* Fe7C3 [Pnma]: vdW-DF2 μ_spin(Fe) 1.92 μ_B
* CuAu6In intermetallic [No. 123]: r2SCAN mean interband ε″ (800–2500 nm) 17
* MgNiAu2 intermetallic [No. 123]: r2SCAN 11 component of the elastic stiffness tensor in Voigt notation 196 GPa, 12 component of the elastic stiffness tensor in Voigt notation 92.2 GPa, 13 component of the elastic stiffness tensor in Voigt notation 122 GPa, 33 component of the elastic stiffness tensor in Voigt notation 167 GPa, 44 component of the elastic stiffness tensor in Voigt notation 80.7 GPa, 66 component of the elastic stiffness tensor in Voigt notation 36.4 GPa
* Sr2GaAsTe5 [No. 36]: r2SCAN+rVV10 shifted to the HSE06 gap computed absorption onset energy minus bandgap 0.40 eV, direct absorption onset at α = 10 μm⁻¹ 1.91 eV, maximum theoretical PV efficiency for a 0.5-micrometer-thick absorber (direct absorption only) 21.5 %
* Rb3Dy2BiTe6 (rubidium dysprosium bismuth telluride) [No. 12]: r2SCAN+rVV10 shifted to the HSE06 gap zero-frequency electronic refractive index 2.67, electronic part of the relative permittivity (ε_el) 7.13, index of refraction at 589 nm 3.03, double refraction at long wavelengths 0.214, Δn at 589 nm 0.370, Abbe coefficient 5.0
* Ba4MgAu3 [Pmm2]: r2SCAN (ρλ)_max (worst transport axis) 52.5 ×10⁻¹⁶ Ω m²
* SrHf4(AsO4)6 [No. 148], (0001) surface plane, Hf-terminated, with 3 O beneath, from the bulk band edges: HSE06 CBM depth below vacuum 2.38 eV
* Ag(001)/Al2SiO5(001): r2SCAN+rVV10 with HSE06 band edges n-SBH 3.47 eV
* Mg2Ga5 intermetallic [No. 139], (110) surface plane, Mg-terminated, with 4 Ga beneath: r2SCAN surface formation energy 0.92 J m⁻²
* KBaCo2Br8 [P-1]: HSE06 computed E_g 0.52 eV
* a-Se67Sb33: r2SCAN+rVV10 density 5.11 g/cm3
* Rh6In2C (rhodium indium carbide) [No. 225]: r2SCAN real permittivity ε′ at 633 nm -7.0, imaginary dielectric function ε_2(633 nm) 29
* Ca2Ag2Al [Immm]: HSE06 formation energy -0.31 eV per atom
* Sr3Ta2O7 [I4/mmm]: r2SCAN imaginary part of the interband dielectric function at 3 eV 0.31, imaginary part of the interband dielectric function at 5 eV 1.1
* B20 PtAl [P213], +0.5% uniaxial strain along [110]: PBEsol atomic volume 14.4 Å^3/atom
* C8H24As6BiN2RbS12 [No. 148]: r2SCAN+rVV10 shifted to the HSE06 gap zero-frequency electronic refractive index 2.32, electronic part of the relative permittivity (ε_el) 5.38, index of refraction at 589 nm 2.49, double refraction at long wavelengths 0.281, Δn at 589 nm 0.362, Abbe coefficient 9.3
* CdZn3O4 [P3m1]: r2SCAN n-type DOS effective mass 0.15 m_0, N_C (300 K) 1.5e+18 per cm³, CB1–CB2 separation 2.36 eV, effective mass of holes 2.5 m_0, m*_DOS,h 4.2 m_0, valence-band effective DOS at 300 K 2.1e+20 per cm³
* SiO2(01-11) (P3_221) deposited on GeTe(110) (Fm-3m): r2SCAN+rVV10 shortest interatomic distance across the interface 1.85 Å
* filled skutterudite PrRu4P12: r2SCAN electric field gradient V_zz at Pr 0.00 ×10²¹ V/m², electric field gradient V_zz at Ru 7.58 ×10²¹ V/m², electric field gradient asymmetry η at the ruthenium nucleus 0.00, magnitude of C_Q(Ru) 84.4 MHz, highest ν_NQR(Ru) 25.3 MHz, electric field gradient V_zz at P -5.66 ×10²¹ V/m²
* nickel(II) orthosilicate [No. 227]: HSE06 computed widest DOS gap near the Fermi level E_F 4.622 eV, computed gap between the highest occupied and lowest unoccupied levels 4.622 eV, highest spin moment of any atom 1.713 μ_B; vs measured: Ni2SiO4 (Pnma): ordered moment 2.08 μB (for Ni, the larger of two sites' moments, at 2 K, by neutron diffraction, on a powder)
* Zr2Ni2GaBi [I-42d], (112) surface, ending in Zr over Zr and 2 Ni, from the bulk band edges: r2SCAN CBM depth below vacuum 2.90 eV
* Sr2NiPdIn2 [Pmn21]: HSE06 (remark: doubtful: it includes the strain energy of another functional's geometry) formation energy -0.51 eV per atom
* MoSeCl3 [No. 15]: r2SCAN+U+rVV10 Mo root mean square displacement (1D RMSD) at 298 K 0.118 Å, Se root mean square displacement (1D RMSD) at 298 K 0.146 Å, Cl root mean square displacement (1D RMSD) at 298 K 0.149 Å
* ZrSiO4(100) (I4_1/amd) deposited on La2O3(0001) (P-3m1): r2SCAN+rVV10 ideal work of separation 1.85 J m⁻², shortest interatomic distance across the interface 2.01 Å, interface dipole Δ 1.62 eV